DFT results

Compound; Symmetry; Case; Functional; Result; observed
Ag4Sc2YSi4; Immm; -; DFT (r2SCAN); bulk modulus 109 GPa; -
Ga2Ir2Mg; P4/mbm; -; DFT (r2SCAN); formation energy -0.54 eV per atom; -
ScGeTaO6; P4_2nm; -; DFT (r2SCAN); "theoretical widest gap near the Fermi level 2.909 eV; theoretical gap between filled and empty levels 2.909 eV"; -
In2ZnBa2; C2/m; -; DFT (r2SCAN); "nearest neighbours (Zn–In) 2.83 Å; nearest neighbours (Ba–Zn) 3.49 Å; nearest neighbours (Ba–In) 3.51 Å"; -
Al2GaLa2; C2/m; -; DFT (r2SCAN); "permittivity at 633 nm (ε1) 2.6; permittivity at 633 nm (ε2) 20"; -
CaBi3; P-1; -; r2SCAN+rVV10; "mean Bader charge (Ca) 1.39 e; mean Bader charge (Bi) -0.46 e"; -
AuLa2O4; Cmce; -; DFT (r2SCAN); "elastic constant (C44) 16.5 GPa; elastic constant (C55) 15.2 GPa; elastic constant (C66) 7.2 GPa"; -
Cd5Te4S; R3m; -; DFT (r2SCAN); "powder d 43.6 pm/V; largest d with pump and harmonic polarised alike 84.9 pm/V; Miller ratio 0.175 pm/V"; -
C2H10Li2N2O8S2; C2/c; n-type carriers; HSE06+SOC; "Seebeck coefficient at 600 K (doping 1e+18 per cm³) -594 μV/K; Seebeck coefficient at 600 K (doping 1e+19 per cm³) -396 μV/K; Seebeck coefficient at 600 K (doping 1e+20 per cm³) -204 μV/K; Seebeck coefficient at 600 K (doping 1e+21 per cm³) -55 μV/K"; -
As2Te5; Fdd2; -; DFT (PBEsol); "density 5.037 g/cm³; mean distance to the nearest neighbour 2.650 Å; lattice constant a 11.63 Å; lattice constant b 25.54 Å; lattice constant c 6.993 Å"; -
Ga3Ni12Mg; P4/mmm; -; DFT (r2SCAN); theoretical band gap 0.00 eV; -
SnKFI2; P2_1/m; +3% (001) biaxial strain, out-of-plane dimension fixed; rVV10; "energy relative to the unstrained cell 6.870 meV/atom; mean in-plane stress, positive in tension 1.034 GPa"; -
Ru2VNb; P4/mmm; neutral missing niobium atom, 32 atoms per supercell; BLYP; density of states within about 0.4 eV of the Fermi level 1.022 states/eV per atom; -
BiSrF7; P2_1/m; n-type carriers; r2SCAN+SOC; "Seebeck coefficient at 600 K (doping 1e+18 per cm³) -577 μV/K; Seebeck coefficient at 600 K (doping 1e+19 per cm³) -380 μV/K; Seebeck coefficient at 600 K (doping 1e+20 per cm³) -192 μV/K; Seebeck coefficient at 600 K (doping 1e+21 per cm³) -56 μV/K"; -
NpK5O5; C2; -; DFT (r2SCAN); electron effective mass 1.10 electron masses; -
Ni2CuIn; Pmmm; -; DFT (r2SCAN); formation energy -0.01 eV per atom; -
In2GaAl2Sb5; R3m; at 1 GPa; DFT (r2SCAN); lowest optical phonon at the zone centre (negative if imaginary) 28.66 cm⁻¹; -
AlGa5Mg2; Pbam; -; DFT (r2SCAN); formation energy -0.04 eV per atom; -
Sr4AlTaO8; Cmmm; (101) surface, ending in Sr4AlTaO8 over Sr4AlTaO8, from the bulk band edges; hybrid DFT (HSE06); surface electron affinity 0.19 eV; -
Ta2BaAs2; I4/mmm; -; DFT (r2SCAN); "interband ε2 (0.5 eV) 11; interband ε2 (0.75 eV) 8.9; interband ε2 (1 eV) 9.9; interband ε2 (1.25 eV) 8.1; interband ε2 (1.5 eV) 9.8; interband ε2 (2 eV) 10"; -
HgBr2; P-3m1; -; r2SCAN+rVV10; theoretical band gap 1.98 eV; HgBr2 (Cmc21): band gap 3.3 eV
MgHgTe2; I-42d; -; DFT (r2SCAN); formation energy -0.62 eV per atom; -
BaMgTe2O6; Cmcm; -; DFT (r2SCAN); "density 5.31 g/cm³; cohesive energy 4.53 eV/atom"; -
PuCuKSe3; Cmcm; -; hybrid DFT (HSE06); theoretical least direct gap 1.15 eV; -